At the HSE06@PBE level, a sheet of MgZnPI (in-plane uniaxial ε = +3%, ⊥ shortest lattice translation) shows a theoretical band gap of 1.73 eV.
At the r2SCAN+rVV10 level, Ra2RuH6 (Fm-3m) shows a theoretical band gap of 2.02 eV.
When unstrained BaSe (Fm-3m) is measured, the band gap is 3.7 eV. At the DFT-PBEsol level, rock-salt barium selenide (under biaxial strain of +2% in the (001) plane, other dimensions fixed) shows a theoretical band gap of 1.85 eV.
According to DFT-r2SCAN, hexagonal Y5Pt3 (P63/mcm, hexagonal) has a theoretical band gap of 0.00 eV.
According to DFT-HSE06, hexagonal (H3O)PbI3 (P63, hexagonal) has a theoretical band gap of 3.94 eV.
In experiments on CdTe (P63mc), the band gap is 1.47 eV (film, UV-Vis absorption). At the DFT-HSE06 level, hexagonal cadmium telluride (remark: doubtful: differences from other cells or methods may come from unequal k-meshes, smearings or other settings) shows a theoretical band gap of 1.59 eV.
At the an optimally tuned hybrid level, KB5C (P4mm) shows a theoretical band gap of 2.03 eV.
In experiments on NbFeSb (F-43m), the band gap is 0.41 eV (room-temperature FTIR reflectance). At the DD-r2SCANH with spin-orbit coupling level, cubic niobium iron antimonide (F-43m, cubic) shows a theoretical band gap of 0.97 eV.
According to DFT-PBE, vacancy-ordered double perovskite Rb2ZrCl6 (Fm-3m) has a theoretical band gap of 3.57 eV.
At the DFT-r2SCAN level, rhombohedral Ti4RhC3 (R-3m, rhombohedral) shows a theoretical band gap of 0.00 eV.
According to r2SCAN+D4, IrSeBr (F-43m) has a theoretical band gap of 1.17 eV.
At the DFT-r2SCAN level, hexagonal SrCdSn (P-62m, hexagonal) shows a theoretical band gap of 0.00 eV.
In the lab, LaZnPO (phase not stated) shows an optical gap of 1.7 eV (direct allowed; weak absorption tail below 3 eV, assigned with bulk data and calculations, optical absorption). At the DFT-r2SCAN level, rhombohedral LaZnPO (R-3m, rhombohedral) shows a theoretical band gap of 1.45 eV.
According to DFT-HSE06, trigonal Mg2GePBr5 (P3m1, trigonal) has a theoretical band gap of 2.52 eV.
According to DD-r2SCANH, triclinic Si7O2N7H3 (P1, triclinic) has a theoretical band gap of 8.57 eV.
At the DFT-HSE06 level, monoclinic CuTe2F (P21, monoclinic) shows a theoretical band gap of 1.19 eV.